Computed values

ZrTi2O6 [#8]
functional: DFT (r2SCAN)
wavenumber shift per unit pressure of the highest-lying mode: 4.0 cm-1/GPa
mode Grüneisen parameter of the highest-frequency phonon: 0.87
minimum Grüneisen coefficient of vibrational modes with wavenumbers of at least 50 cm-1: -1.25
K0: 177 GPa

Sn5(PO4)6 [#148]
functional: DFT (r2SCAN)
wavenumber shift per unit pressure of the highest-lying mode: 4.9 cm-1/GPa
mode Grüneisen parameter of the highest-frequency phonon: 0.27
minimum Grüneisen coefficient of vibrational modes with wavenumbers of at least 50 cm-1: -1.6
K0: 66 GPa

witherite (barium carbonate)
functional: DFT (r2SCAN)
wavenumber shift per unit pressure of the highest-lying mode: 5.4 cm-1/GPa
mode Grüneisen parameter of the highest-frequency phonon: 0.18
minimum Grüneisen coefficient of vibrational modes with wavenumbers of at least 50 cm-1: -1.3
K0: 50 GPa
expt.: bulk modulus = 50.4 GPa (witherite, single crystal, 298 K, high-pressure X-ray diffraction)

ZrCoP [#62]
functional: DFT (r2SCAN)
wavenumber shift per unit pressure of the highest-lying mode: 3.3 cm-1/GPa
mode Grüneisen parameter of the highest-frequency phonon: 1.68
minimum Grüneisen coefficient of vibrational modes with wavenumbers of at least 50 cm-1: 1.41
K0: 205 GPa

FeCo [Fd-3m]
functional: DFT (r2SCAN)
wavenumber shift per unit pressure of the highest-lying mode: 2.3 cm-1/GPa
mode Grüneisen parameter of the highest-frequency phonon: 1.72
minimum Grüneisen coefficient of vibrational modes with wavenumbers of at least 50 cm-1: 1.72
K0: 201 GPa
expt.: FeCo (Pm-3m): bulk modulus = 188 GPa (300 K)

Ge5Te6 [R-3m]
functional: r2SCAN+rVV10
wavenumber shift per unit pressure of the highest-lying mode: 1.7 cm-1/GPa
mode Grüneisen parameter of the highest-frequency phonon: 0.32
minimum Grüneisen coefficient of vibrational modes with wavenumbers of at least 50 cm-1: 0.32
K0: 38 GPa

MnRhGe [#189]
functional: DFT (r2SCAN)
wavenumber shift per unit pressure of the highest-lying mode: 3.8 cm-1/GPa
mode Grüneisen parameter of the highest-frequency phonon: 2.13
minimum Grüneisen coefficient of vibrational modes with wavenumbers of at least 50 cm-1: -0.3
K0: 159 GPa

K7Ta(SO4)6 [R-3]
functional: DFT (r2SCAN)
wavenumber shift per unit pressure of the highest-lying mode: 8.7 cm-1/GPa
mode Grüneisen parameter of the highest-frequency phonon: 0.19
minimum Grüneisen coefficient of vibrational modes with wavenumbers of at least 50 cm-1: -0.8
K0: 27 GPa

dehydrated dioptase (copper(II) metasilicate)
functional: DFT (r2SCAN)
wavenumber shift per unit pressure of the highest-lying mode: 4.5 cm-1/GPa
mode Grüneisen parameter of the highest-frequency phonon: 0.38
minimum Grüneisen coefficient of vibrational modes with wavenumbers of at least 50 cm-1: -2.9
K0: 88 GPa

BaCuTe2O7 [#40]
functional: DFT (r2SCAN)
wavenumber shift per unit pressure of the highest-lying mode: 4.8 cm-1/GPa
mode Grüneisen parameter of the highest-frequency phonon: 0.49
minimum Grüneisen coefficient of vibrational modes with wavenumbers of at least 50 cm-1: 0.2
K0: 80 GPa

copper chromium disulfide [#160]
functional: DFT (r2SCAN)
wavenumber shift per unit pressure of the highest-lying mode: 5.6 cm-1/GPa
mode Grüneisen parameter of the highest-frequency phonon: 1.36
minimum Grüneisen coefficient of vibrational modes with wavenumbers of at least 50 cm-1: 1.24
K0: 99 GPa

DyGa [Cmcm]
functional: DFT (r2SCAN)
wavenumber shift per unit pressure of the highest-lying mode: 4.1 cm-1/GPa
mode Grüneisen parameter of the highest-frequency phonon: 1.51
minimum Grüneisen coefficient of vibrational modes with wavenumbers of at least 50 cm-1: 0.9
K0: 74 GPa

Zr2Ag [#139]
functional: DFT (r2SCAN)
wavenumber shift per unit pressure of the highest-lying mode: 2.5 cm-1/GPa
mode Grüneisen parameter of the highest-frequency phonon: 1.34
minimum Grüneisen coefficient of vibrational modes with wavenumbers of at least 50 cm-1: 0.9
K0: 107 GPa

Na4Ga3Ge3O12Cl sodalite
functional: DFT (r2SCAN)
wavenumber shift per unit pressure of the highest-lying mode: 4.4 cm-1/GPa
mode Grüneisen parameter of the highest-frequency phonon: 0.29
minimum Grüneisen coefficient of vibrational modes with wavenumbers of at least 50 cm-1: -1.5
K0: 56 GPa

tetragonal dicopper sulfide
functional: DFT (r2SCAN)
wavenumber shift per unit pressure of the highest-lying mode: 7.4 cm-1/GPa
mode Grüneisen parameter of the highest-frequency phonon: 2.33
minimum Grüneisen coefficient of vibrational modes with wavenumbers of at least 50 cm-1: 0.1
K0: 102 GPa

lithium iron arsenide [#129]
functional: DFT (r2SCAN)
wavenumber shift per unit pressure of the highest-lying mode: 14.1 cm-1/GPa
mode Grüneisen parameter of the highest-frequency phonon: 2.15
minimum Grüneisen coefficient of vibrational modes with wavenumbers of at least 50 cm-1: 0.7
K0: 51 GPa
expt.: bulk modulus = 57.3 GPa (powder, X-ray diffraction in a helium-loaded diamond anvil cell)

alpha-Sr2Cu(BO3)2
functional: DFT (r2SCAN)
wavenumber shift per unit pressure of the highest-lying mode: 6.1 cm-1/GPa
mode Grüneisen parameter of the highest-frequency phonon: 0.36
minimum Grüneisen coefficient of vibrational modes with wavenumbers of at least 50 cm-1: -1.6
K0: 77 GPa

ullmannite-type PdSbS [P213]
functional: DFT (r2SCAN)
wavenumber shift per unit pressure of the highest-lying mode: 2.3 cm-1/GPa
mode Grüneisen parameter of the highest-frequency phonon: 0.75
minimum Grüneisen coefficient of vibrational modes with wavenumbers of at least 50 cm-1: 0.1
K0: 95 GPa

Ag3TaS4 [#215]
functional: r2SCAN+rVV10
wavenumber shift per unit pressure of the highest-lying mode: -3.2 cm-1/GPa
mode Grüneisen parameter of the highest-frequency phonon: -0.21
minimum Grüneisen coefficient of vibrational modes with wavenumbers of at least 50 cm-1: -0.21
K0: 26 GPa

chalcopyrite zinc tin antimonide
functional: r2SCAN+rVV10
wavenumber shift per unit pressure of the highest-lying mode: 7.3 cm-1/GPa
mode Grüneisen parameter of the highest-frequency phonon: 1.79
minimum Grüneisen coefficient of vibrational modes with wavenumbers of at least 50 cm-1: -0.4
K0: 50 GPa
expt.: bulk modulus = 52.6 GPa (polycrystal, from pulse-echo speeds of sound extrapolated to zero porosity)

molybdenum hemicarbide [#164]
functional: DFT (r2SCAN)
wavenumber shift per unit pressure of the highest-lying mode: 2.9 cm-1/GPa
mode Grüneisen parameter of the highest-frequency phonon: 1.36
minimum Grüneisen coefficient of vibrational modes with wavenumbers of at least 50 cm-1: 1.06
K0: 283 GPa
expt.: Mo2C (Pbcn): bulk modulus = 307 GPa (by high-pressure x-ray diffraction)

Fe2BP3O12 [#176]
functional: r2SCAN+U
wavenumber shift per unit pressure of the highest-lying mode: 8.0 cm-1/GPa
mode Grüneisen parameter of the highest-frequency phonon: 0.42
minimum Grüneisen coefficient of vibrational modes with wavenumbers of at least 50 cm-1: -0.7
K0: 73 GPa

9R perovskite barium metasilicate
functional: DFT (r2SCAN)
wavenumber shift per unit pressure of the highest-lying mode: 4.8 cm-1/GPa
mode Grüneisen parameter of the highest-frequency phonon: 0.88
minimum Grüneisen coefficient of vibrational modes with wavenumbers of at least 50 cm-1: 0.46
K0: 148 GPa

Dy3Ni13B2 [P6/mmm]
functional: DFT (r2SCAN)
wavenumber shift per unit pressure of the highest-lying mode: 4.8 cm-1/GPa
mode Grüneisen parameter of the highest-frequency phonon: 1.29
minimum Grüneisen coefficient of vibrational modes with wavenumbers of at least 50 cm-1: -0.3
K0: 172 GPa